[r2SCAN+rVV10] NbPtTe5 (Cmcm): ρλ product along the least favorable axis = 270 ×10⁻¹⁶ Ω m²
[MPB, on r2SCAN with the gap of HSE06] hexagonal barium tetragermanate (P-6c2): short-wavelength limit of anomalous group-velocity dispersion in a waveguide = 646 nm
[PBEsol + SOC] trigonal CuNiSb2 (P-3m1): free-carrier plasma frequency = 6.2 eV, v_F,rms = 0.85 ×10⁶ m/s, ω_log = 13 meV, λ-weighted rms phonon frequency √⟨ω²⟩ = 15 meV, λ⟨(ħω)²⟩ = 67 meV², phonon energy ħω where cumulative λ(ω) reaches λ/2 = 14 meV
[r2SCAN+rVV10] orthorhombic S4TaW (Amm2): ρλ product along the least favorable axis = 657 ×10⁻¹⁶ Ω m²
[vdW-DF] triclinic AgF6Ti (P-1): formation energy = -2.76 eV per atom
[r2SCAN+rVV10] triclinic C28H29ClCuN3O4 (P1): n(N 2p) per atom summed over filled states = 3.5, occupied N 2p band centre relative to the VBM = -5.59 eV, n(H 1s) per atom summed over filled states = 0.7, occupied H 1s band centre relative to the VBM = -6.36 eV, n(Cu 3d) per atom summed over filled states = 9.7, occupied Cu 3d band centre relative to the VBM = -1.05 eV
[DFT (r2SCAN)] tetragonal AuCu2Zr2 (P4/mbm): Cu–Cu nearest-neighbor distance = 2.44 Å, Zr–Cu nearest-neighbor distance = 2.67 Å, Cu–Au nearest-neighbor distance = 2.73 Å
[DFT (r2SCAN)] monoclinic CaGe2LaPd (C2/m): shear elastic modulus = 34.5 GPa, elastic modulus (E) = 88.6 GPa, ν = 0.29, calculated density = 6.04 g/cm3, bulk modulus B = 66.9 GPa, elastic anisotropy index Aᵁ = 0.52
[HSE12s] cubic OSc3Y (Pm-3m), at a pressure of 0.5 GPa: DOS within ~0.2 eV of E_F = 1.484 states/eV per atom
[DFT (r2SCAN)] monoclinic Rh2Sn3Y2 (C2/m): n(Sn 5p) per atom summed over filled states = 2.8, centre of gravity of the occupied Sn 5p states with respect to the Fermi energy = -3.28 eV
[hybrid DFT (HSE06)] monoclinic O3SnTi (P21/m), biaxially strained by -1.2% in the (010) plane: calculated bandgap = 3.03 eV [experiment: unstrained O3SnTi (R-3): band gap 1.82 eV (powder, diffuse reflectance)]
[hybrid DFT (HSE06)] t-zirconium(IV) oxide, Ni in an interstitial position (remark: further charges may be stable): ZPL (h⁺ capture at q = +1) = 3.55 eV, d_FC (hole capture, initial charge state +1) = 1.41 eV, mean energy of the phonons coupled to hole capture by a centre of charge +1 = 54 meV, S (Huang–Rhys, lower bound) for h⁺ capture at q = +1 = 26.2, classical energy barrier for hole capture by multiphonon emission at charge +1 = 0.81 eV, photoluminescence peak energy for radiative recombination of a valence-band hole with the defect in charge state +1 = 2.13 eV
[r2SCAN+rVV10] FeNb3Se8S2 (Pm): centre of gravity of the occupied S 3p states with respect to the Fermi energy = -3.67 eV
[DFT (r2SCAN)] monoclinic scandium oxide fluoride (P21/c): electron–LO-phonon coupling constant α_e = 8.28, Fröhlich electron-phonon coupling parameter for holes = 6.12, average energy of the polar longitudinal-optic modes = 75 meV
[DFT (r2SCAN)] trigonal BaO6PtRh (P312): lattice vibrational free energy at 50 K = 64 meV atom⁻¹, lattice vibrational free energy at 100 K = 61 meV atom⁻¹, lattice vibrational free energy at 200 K = 50 meV atom⁻¹, lattice vibrational free energy at 298 K = 31 meV atom⁻¹, lattice vibrational free energy at 600 K = -62 meV atom⁻¹, lattice vibrational free energy at 1000 K = -242 meV atom⁻¹
[DFT (r2SCAN)] hexagonal Ba2GeSnZn2 (P-6m2): elastic constant C11 = 89.0 GPa, elastic constant C12 = 22.9 GPa, elastic constant C13 = 23.8 GPa, elastic constant C33 = 63.9 GPa, elastic constant C44 = 28.0 GPa
[r2SCAN+U] monoclinic Br6In2Np (P21/c): distance to the convex hull = 97 meV atom⁻¹, calculated density = 4.75 g/cm3
[hybrid DFT (HSE06)] amorphous Si0.44Y0.28Mg0.2Ti0.08O1.27N0.26 (remark: a learned potential made the glass): calculated band gap including tail states = 3.96 eV
[DFT (r2SCAN)] CsPbCO3F (P-6m2), +1% biaxial strain in the (0001) plane (remark: without LO-TO splitting): highest optical phonon frequency at Γ = 1419 cm^-1 [experiment: unstrained CsPbCO3F (P-6m2): highest zone-centre phonon 1407 cm⁻¹ (vibrational spectroscopy)]
[DFT (r2SCAN)] trigonal C2NV6 (P-31m): intensity reflection coefficient at 450 nm = 53 %, intensity reflection coefficient at 550 nm = 58 %, intensity reflection coefficient at 633 nm = 58 %, intensity reflection coefficient at 650 nm = 58 %
[hybrid DFT (HSE06)] orthorhombic Be2Ge3O8 (Pmn21): calculated bandgap = 3.96 eV
[DFT (r2SCAN)] orthorhombic distrontium silicate (010) (Fddd), 7.6 Å thick: surface energy = 1.25 J/m2
[DFT (r2SCAN)] trigonal AsGaInP (P3m1), biaxially strained by +1.6% in the (10-10) plane: c = 20.55 Å, calculated density = 4.861 g/cm3, avg. NN distance r_NN = 2.487 Å, shortest P–neighbor distance in the first coordination shell = 2.395 Å, maximum first-shell P–neighbour separation r_max = 2.597 Å, lattice strain perpendicular to the (10-10) planes = -0.975 %
[DFT (r2SCAN)] tetragonal AlCr4 (I4/m), ISPIN = 1: formation energy = 0.13 eV per atom